Simulation summary

[r²SCAN] orthorhombic LaCuAs2 (Fmm2): La 5d electron count per atom (filled states) = 2.1, La 4f electron count per atom (filled states) = 0.2, band center ε_4f − EF of occupied La states = -1.73 eV, Cu 3d electron count per atom (filled states) = 9.7, band center ε_3d − EF of occupied Cu states = -2.88 eV, As 4s electron count per atom (filled states) = 1.6
[r²SCAN] monoclinic Fe3Ge4 (C2/m): total magnetic moment per atom = 0.00 μB/atom
[r²SCAN] pseudowollastonite-type BaGeO3 (C2/c): frequency of the strongest IR mode = 794 cm⁻¹, IR intensity of the most intense mode = 612 km/mol, sum of IR intensities = 2607 km/mol, highest polar LO phonon frequency = 869 cm⁻¹
[r²SCAN] BaMg2Sn (Pnma): density = 4.12 g cm⁻³, cohesive energy = 2.50 eV/atom, total density of states (TDOS) at EF = 0.335 per eV per atom
[r²SCAN] tetragonal Ru2ZnSi2 (P4/mbm): shortest Ru–Si bond length = 2.46 Å, shortest Ru–Zn bond length = 2.61 Å
[r2SCAN+U] triclinic MgTi2O4 (P1): convex hull distance ΔE_hull = 57 meV atom⁻¹, density = 3.93 g cm⁻³ [expt.: MgTi2O4 (spinel, Fd-3m): density 4.05 g/cm³ (pycnometry)]
[r²SCAN] TiIrGe (Ima2): titanium 3d density of states at the Fermi energy per eV per titanium atom = 1.13, iridium 5d density of states at the Fermi energy per eV per iridium atom = 0.62, germanium 4s density of states at the Fermi energy per eV per germanium atom = 0.022, germanium 4p density of states at the Fermi energy per eV per germanium atom = 0.15
[r²SCAN] monoclinic PmO(OH) (P2_1/m): shortest O–H bond length = 0.96 Å, shortest Pm–O bond length = 2.34 Å
[r2SCAN+rVV10] cubic Mo3Ge(110) on cubic InP(110): closest atomic contact across the interface = 2.39 Å, interface dipole barrier = -0.70 eV
[LDA] Ba2CaTe3 (P-3m1): conduction-band effective mass = 0.33 m_0
[HSE06] LaAgO2 (R-3m): calculated electronic band gap = 4.23 eV
[a dielectric-dependent hybrid with spin–orbit coupling] PbTi0.25Zr0.75O3/SrZrO3 heterostructure, strained to SrZrO3 (001) (remark: this method failed a lab check: barrier for electrons): conduction band offset (SrZrO3 relative to PbTi0.25Zr0.75O3) = 1.358 eV
[AM05] tetragonal Na2InGaSe4 (I-4): harmonic average of the effective mass of holes over crystal directions = 0.535 m_0
[r²SCAN] A15 Mo3Ga (Pm-3n): lowest E_f (antisite pair) = 2.64 eV
[r2SCAN+rVV10] tetragonal Sc2Co (I4/mcm): average volume per atom = 18.5 Å^3/atom [expt.: volume 19.04 Å³/atom (diffraction)]
[PBEsol] Zr2Nb2CO3 (Cmmm), on the lattice of Zr2Nb2CN3: N(E) within ~0.2 eV of EF = 0.457 states/eV per atom